compound; space group; case; theory; remark; top optical phonon [cm⁻¹]; experiment
B19 MoIr; -; -2% uniaxial strain along [001]; r2SCAN; without LO-TO splitting; 236; -
As1 Te3 Tl3; R3m, #160; -; PET-OMAD-S (machine-learned potential); without LO-TO splitting; 184; -
Ag1 Cr1 Hf1 S4; Imma, #74; -; r2SCAN; without LO-TO splitting; 381; -
C2 N1 Nb1 W2; Amm2, #38; -; HSE06; without LO-TO splitting; 673; -
Tl2ZrBr6; C2/m; -; PET-OMat-S (machine-learned potential); without LO-TO splitting; 209; -
zinc-blende BeSe; F-43m, #216; +1.5% biaxial strain in the (001) plane; PBEsol; without LO-TO splitting; 497; BeSe (F-43m): highest zone-centre phonon = 501 cm⁻¹ (film, Raman scattering)
Be2 S1 Te3 Zn2; Pm, #6; -; PBEsol; without LO-TO splitting; 518; -
As1 Ho1 Se1; Pnma, #62; -; r2SCAN; without LO-TO splitting; 191; -